Simulation summary

According to PBEsol, monoclinic Al<sub>3</sub>GaO<sub>6</sub> (Pc) (-2% uniaxial strain along [010]) has a calculated E<sub>g</sub> of 4.43 eV. As measured, Al3GaO6 (alloy, R-3c) has a band gap of 7.88 eV (film, XPS energy-loss onset).